| formula | symmetry | system | experiment | theory | remark | result |
|---|---|---|---|---|---|---|
| WMgBa₂S₆ | Fm3̄m, #225 | - | - | AM05 | - | calculated band gap E_g 0.0 eV |
| Cr₂YLu₅O₁₂ | P1, #1 | - | - | r2SCAN+U | - | calculated smallest valence-to-conduction band separation at the same k-point 3.34 eV |
| Ta₂CSi | Pmm2, #25 | - | - | SCAN | - | ΔE_f -0.1 eV/atom |
| Sn₄S₃Se₅ | Cm, #8 | (100)-plane biaxial strain: +1% | - | PBEsol+D3(BJ) | doubtful | harmonic average of the effective mass of holes over crystal directions 0.757 m_0 |
| SnLa₃ | Pm3̄m, #221 | - | - | linear response in PBEsol | - | electron-phonon coupling constant λ 1.23 |
| cubic ScN | - | - | volume 11.46 Å³/atom (diffraction) | AM05 | - | average volume per atom 11 Å3/atom |
| CaC₂ | I4/mmm, #139 | +2.4% biaxial strain parallel to (100), zero out-of-plane strain | - | GGA-PBEsol | - | lowest optical phonon frequency at Γ (imaginary shown as negative) 219.9 cm^-1 |
| InSeBr | R3m, #160 | - | - | r2SCAN+rVV10 | - | electron effective mass for density of states calculations 0.96 m_0; electron effective mass in the lightest direction 0.41 m_0; electron effective mass in the heaviest direction 0.56 m_0; interband spacing to the next-higher band at the electron band edge 2.97 eV; hole density-of-states effective mass 4.17 m_0; lowest hole effective mass in any crystal direction 0.83 m_0 |
| BaTeS₂ | P4̄2₁m, #113 | gap: HSE06, wavelength: 589, thickness: 500 | - | r2SCAN meta-GGA | - | calculated Kane energy parameter of the lowest vertical band-to-band transition 0.00 eV |
| SnIn₃Lu₃Te₇ | R3, #146 | - | - | r2SCAN, of the electrons alone, at long wavelengths | - | Δn 0.136; refractive index (RI) 3.692 |
| CoCe₂O₄ | I4/mmm, #139 | - | - | GGA-PBE | - | calculated band gap E_g 0.0 eV |
| ZnHgLi | Pnma, #62 | - | - | r2SCAN meta-GGA | - | width of the spectral range with hyperbolic behavior 0.00 eV; C* (CIE L*C*h) 7; lightness L* 85; a* (+ red, − green) 7; b* component in CIE L*a*b* color space 1; lowest plasma energy E_p over electric-field directions 5.65 eV |
| cubic BN | - | - | thermal conductivity 7.4 W/(cm K) (zincblende) | GGA-PBEsol | - | average κ_L at room temperature 866.8 W/(m K); orientation-averaged phonon thermal conductivity at room temperature for isotopically pure material 1814 W/(m K) |
| Ta₃Cs₂I₅Br₄ | C2/m, #12 | - | - | rev-vdW-DF2 | - | volumetric mass density 5.78 g/cm^3; energy relative to the most stable decomposition products 11 meV atom⁻¹ |
| PdNi₃ | P6₃/mmc, #194 | - | Ni0.75Pd0.25 (alloy, Fm-3m): saturation moment per atom 0.59 μB | GGA-PBE | - | magnetic moment 0.6 Bohr magnetons per atom |
| InGaP2 | P3m1 | - | Ga0.5In0.5P (alloy, F-43m): band gap 1.9 eV (298 K, direct, disordered, lattice-matched to GaAs, spectroscopic ellipsometry) | DFT-LDA | - | calculated smallest valence-to-conduction band gap at the same k-point 0.573 eV |
| ZrLi₂F₆ | P2₁/c, #14 | - | - | r2SCAN meta-GGA | - | optical permittivity ε_opt 2.33; wavenumber of the lowest optical phonon at the Γ point 56 cm^-1; maximum zone-center phonon frequency with LO-TO splitting 644 cm^-1 |
| WVCP | R3m, #160 | - | - | GGA-PBEsol | - | elastic stiffness constant C13 185.1 GPa; elastic stiffness constant C33 399.2 GPa; elastic stiffness constant C44 101.3 GPa; direction-averaged Drude plasma frequency 4.095 eV; bare in-plane plasma frequency ω_p,ab 4.391 eV; Drude plasma frequency for light polarized along c 3.428 eV |
| SnCdNa₂ | F4̄3m, #216 | - | - | r2SCAN meta-GGA | - | ΔE_f -0.3 eV/atom |
| AcHO | P4/nmm, #129 | - | - | r2SCAN meta-GGA | - | magnetic moment 0.0 Bohr magnetons per atom |
| As₈O₁₁ | P1, #1 | - | - | G0W0@r2SCAN, before the exciton | - | calculated E_g (G0W0, no excitonic correction) 4.52 eV |
| WVP₂ | Imm2, #44 | wavelength: 633, thickness: 10 | - | PBEsol, for the best-conducting or the mean polarisation | - | ħω_p of the lowest plasmon (most conductive polarisation or polarisation average) 22.17 eV |
| AlScP₂ | P4̄m2, #115 | - | - | GGA-PBEsol | without LO-TO splitting | ω_max(Γ) 385 cm^-1 |
| BiCuBr | R-3m | - | - | HSE06 hybrid DFT | - | calculated band gap E_g 0.7 eV |